Simulation summary

[PBEsol] Zr5TaSi4 in P4/m, -1.2% biaxial strain in the (001) plane: cell volume per atom = 17.5 Å^3/atom
[SevenNet-0 (machine-learned potential)] HfZrTiN in Cm, 2/2 SL: cell volume per atom = 16.7 Å^3/atom
[PBEsol] LuAlH6 in R-3m: cell volume per atom = 7.8 Å^3/atom
[r2SCAN] SrCa2O3 in Immm: cell volume per atom = 15.8 Å^3/atom
[r2SCAN] La3Au2In4 in C2/m: cell volume per atom = 26.9 Å^3/atom
[r2SCAN] Nb2MnIn in P4/mmm: cell volume per atom = 18.0 Å^3/atom
[PBEsol] HfTiNbN3 in P3m1: cell volume per atom = 10.4 Å^3/atom
[r²SCAN+rVV10] C8H5Br2NO4 in P21/c: cell volume per atom = 11.9 Å^3/atom
[r2SCAN] CuF3 (copper(III) fluoride) in Im-3: cell volume per atom = 11.7 Å^3/atom
[r2SCAN] Ba6Ag3N in P21/c: cell volume per atom = 38.6 Å^3/atom
[PBEsol] In2Al3P2Sb3 in R3m, pressure: 1 GPa: cell volume per atom = 27.0 Å^3/atom
[rev-vdW-DF2] InAs (indium(III) arsenide) in P-6m2: cell volume per atom = 23.3 Å^3/atom; vs experiment: InAs (F-43m): volume 27.79 Å³/atom (diffraction)
[r2SCAN] YPt5Al2 in I4/mmm: cell volume per atom = 15.8 Å^3/atom
[r2SCAN] SrMnTeO6 in P312: cell volume per atom = 13.5 Å^3/atom
[r2SCAN] Fe4Co4SiGe3 in P-1 (remark: doubtful: this method may have relaxed the cell to another structure than the given one): cell volume per atom = 11.8 Å^3/atom
[PBEsol] Al7P4As3 in R3m: cell volume per atom = 21.4 Å^3/atom
[r²SCAN+U] Al2WO6 in P-31m: cell volume per atom = 9.3 Å^3/atom
[PBEsol] MnFeCo3Ni3 in P4mm, +3.6% biaxial strain parallel to (001): cell volume per atom = 10.9 Å^3/atom
[r2SCAN] LiTb5Sn3 in P63/mcm: cell volume per atom = 26.8 Å^3/atom; vs experiment: volume 25.69 Å³/atom (293 K, diffraction)
[r²SCAN+rVV10] ZrAuIn in F-43m: cell volume per atom = 22.3 Å^3/atom
[HSE06] thortveitite-type indium disilicate, -4.5% biaxial strain parallel to (010): cell volume per atom = 11.5 Å^3/atom; vs experiment: unstrained In2Si2O7 (C2/m): volume 11.89 Å³/atom (300 K, diffraction)
[r²SCAN+rVV10] Mg2SiSe4 in I-42m: cell volume per atom = 26.6 Å^3/atom
[r²SCAN+rVV10] BaPtBi3 in Pmn21: cell volume per atom = 30.8 Å^3/atom
[PBEsol] V2Mn3CoPb2 in R3m: cell volume per atom = 13.6 Å^3/atom
[r2SCAN] YLi2Ga2 in I4/mmm: cell volume per atom = 18.4 Å^3/atom
[PBEsol+D3(BJ)] Ga3AlSe3S in P3m1: cell volume per atom = 22.6 Å^3/atom
[r²SCAN+U] Rb2PbCoF6 in C2/m: cell volume per atom = 17.4 Å^3/atom
[r2SCAN] GaTa3N6 in Cm: cell volume per atom = 13.9 Å^3/atom
[r2SCAN] Na2LiIrCl6 in R3: cell volume per atom = 23.7 Å^3/atom
[r²SCAN+U] Mn3O5F in C2/m: cell volume per atom = 9.8 Å^3/atom
[r2SCAN] SrB2O3F2 in P31m: cell volume per atom = 9.8 Å^3/atom
[PET-OMAD-S (machine-learned potential)] Ba3In2Bi4 in C2/m, under uniaxial strain of +1% in the [001] direction: cell volume per atom = 37.5 Å^3/atom